1. Mg2Pd6B (Fm-3m): r²SCAN volume 14.5 Å^3/atom
2. PbFCl-type EuBrF (P4/nmm): r2SCAN+rVV10 volume 21.0 Å^3/atom
3. ScCl3 (R-3): r²SCAN volume 27.6 Å^3/atom [expt.: volume = 26.11 Å³/atom (293 K, diffraction)]
4. Pd3Ge (Pnma): r²SCAN volume 15.2 Å^3/atom
5. Zr5CuSn3 (P63/mcm): GGA-PBEsol volume 20.5 Å^3/atom
6. SrZnAsF (P4/nmm): r²SCAN volume 19.2 Å^3/atom
7. CrSb3O6 (R3m): r2SCAN+U volume 18.7 Å^3/atom
8. H3Pu (I4/mmm): r²SCAN volume 9.3 Å^3/atom
9. Co2F5Li (I41/amd): r2SCAN+U volume 13.0 Å^3/atom
10. MnI2·4H2O (P4/m): r2SCAN+rVV10 volume 14.3 Å^3/atom
11. FeLi2O4 (Pmn21): r2SCAN+U volume 12.4 Å^3/atom
12. Al3Tc2 (P-3m1): r²SCAN volume 16.4 Å^3/atom